Calculated properties

Crystal; Space group; Case; Functional; Remark; Result; measured
Cs2CuF8; C2/m; -; r2SCAN; -; volume 18.3 Å³ per atom; -
SiP; #164; -; r²SCAN+rVV10; -; incompressibility 40 GPa; -
Mn3CrSe6; #148; -; r2SCAN; -; enthalpy of formation -0.76 eV/atom; -
zincite (ZnO); -; -; r2SCAN; -; "highest phonon frequency ω_max 567 cm⁻¹; highest LO phonon frequency at Γ 567 cm⁻¹; average phonon wavenumber 318 cm⁻¹; Debye temperature from the mean lattice vibrational frequency 610 K; width of the largest phonon bandgap 107 cm⁻¹; zero-point energy correction 59.2 meV per atom"; zone-centre LO phonon 583 cm⁻¹ (wurtzite, E1 (E perpendicular to c)), Debye temperature 440 K (calorimetric, adiabatic calorimetry below 20 K)
Ca2InN; Cmcm; -; HSE06 + SOC; -; "intrinsic a-axis conductivity per unit relaxation time (σ_a/τ) at T = 300 K 270 ×10¹⁸ per Ω m s; intrinsic a-axis conductivity per unit relaxation time (σ_a/τ) at T = 600 K 270 ×10¹⁸ per Ω m s; intrinsic a-axis conductivity per unit relaxation time (σ_a/τ) at T = 900 K 270 ×10¹⁸ per Ω m s"; -
In2SnGeTe4; #10; -; WC; doubtful: it includes the strain energy of another functional's geometry; enthalpy of formation -0.24 eV/atom; -
Ca2Ni4SnSb3; #115; -; r2SCAN; -; "optical absorption per unit volume of a small spherical particle in water between 400 and 700 nm 23 μm²/μm³; optical absorption per unit volume of a small spherical particle in water between 700 and 1350 nm 8.1 μm²/μm³"; -
Zr4AuZn5; #12; -; r2SCAN; -; "spectral width of the hyperbolic regime 0.00 eV; interband ε_2 averaged over 800–2500 nm 39"; -
Mg2In3CrS8; #166; -; Boltzmann equation in the hybrid HSE06; -; "relative coherence contribution to the lattice thermal conductivity at 300 K (BTE, HSE06) 4.14 %; HSE06 mean relative line width of the phonon modes at 300 K from the Peierls-Boltzmann equation 1.68 %"; -
YBiTe3; #70; (011) facet; r2SCAN; -; E_surf 0.29 J m-2; -
orthorhombic In2W3O12; -; +3% (001) biaxial strain, out-of-plane dimension fixed; r²SCAN+D3(BJ)+SOC; -; "E_strain 7.551 meV per atom; mean in-plane stress σ_∥ (positive = tensile) 2.229 GPa"; -
Y3NiIn2Ga3; #189; -; r2SCAN; -; "elastic stiffness C11 109 GPa; elastic stiffness C12 58.6 GPa; elastic stiffness C13 50.8 GPa; elastic stiffness C33 136 GPa; elastic stiffness C44 72.4 GPa"; -
Al3N2P; Imm2; +0.8% biaxial strain in the (001) plane; revM06; -; calculated band-gap energy 2.09 eV; -
beta-GaN; -; -; r2SCAN; -; "hole polaron coupling constant α 0.95; electron polaron coupling constant α 0.42"; -
SrY2Mg9; #166; -; r2SCAN; -; net magnetization 0.00 μB per atom; -
NaGe2N3; Cmc21; -; r²SCAN+rVV10; -; volume 12.1 Å³ per atom; -
Sc4Co2CuZn; #166; -; r2SCAN; metallic, and in good metals electrons carry most of the heat; "B/G 1.84; longitudinal wave speed c_L 5.42 km s⁻¹; transverse sound velocity 3.04 km s⁻¹; Debye velocity 3.39 km s⁻¹; Θ_D 395 K; theoretical minimum κ_L 0.98 W m⁻¹ K⁻¹"; -
orthorhombic CdP2; -; -; r2SCAN; -; volume 23.4 Å³ per atom; volume 23.07 Å³/atom (diffraction)
Sm6SbO12; #148; -; r2SCAN; -; "volumetric mass density 7.26 g/cm³; E_hull (compound itself excluded from the hull) 26 meV per atom"; -
Ca3LaRhO6; #167; electrons in the conduction band; HSE06 + SOC; -; "S (900 K, doping 1e+18 cm⁻³) -848 uV/K; S (900 K, doping 1e+19 cm⁻³) -650 uV/K; S (900 K, doping 1e+20 cm⁻³) -451 uV/K; S (900 K, doping 1e+21 cm⁻³) -251 uV/K"; -
CrB-type ScSi; -; -; r²SCAN+SOC; -; volume 18.1 Å³ per atom; -
Cu5CdBr12; C2/m; -; r²SCAN+U+rVV10; -; "distance between the nearest copper and bromine atoms 2.43 Å; distance between the nearest cadmium and bromine atoms 2.66 Å"; -
Sr3Cu2RhO9; #164; -; HSE06; -; calculated direct band gap 1.11 eV; -
Al6C3N2; #166; substitutional bromine impurity at the nitrogen site, 1 out of 8; r2SCAN; doubtful: the k-mesh, or the interpolation on it, may be too coarse; average of the 4 shortest interatomic distances from the doping site 2.451 Å; -
Ni3IrGa; #14; -; r2SCAN; -; "occupation n_3d per Ni atom 8.8; centre of gravity of the occupied Ni 3d states with respect to the Fermi energy -2.10 eV; occupation n_5d per Ir atom 8.0; centre of gravity of the occupied Ir 5d states with respect to the Fermi energy -3.58 eV; occupation n_4s per Ga atom 1.2; centre of gravity of the occupied Ga 4s states with respect to the Fermi energy -7.82 eV"; -
Ta2VO6; #136; temperature: 300, grain: 50; Boltzmann equation in r²SCAN+U; -; "r2SCAN+U BTE mode-averaged phonon linewidth normalized by frequency at 300 K 1.99 %; κ_C/(κ_P + κ_C) at T = 300 K (r2SCAN+U phonon BTE) 5.23 %"; -
Li2CuNbS4; #31; -; r2SCAN; -; calculated band-gap energy 1.65 eV; -
AgZnInSe3; Cm; -; HSE06; -; calculated direct band gap 0.95 eV; -
Mg5Ni; Pmma; -; r2SCAN; -; enthalpy of formation 0.00 eV/atom; -
Gd0.5La1.5O3; #206; disordered solid solution; r2SCAN; -; volume 17.7 Å³ per atom; -
Mg16Al13; #217; -; r2SCAN; -; volume 19.6 Å³ per atom; -
AgAlSeS; #9; (11-1) facet, Ag-terminated, with S beneath, from the bulk band edges; r2SCAN; -; CBM depth below vacuum 3.83 eV; -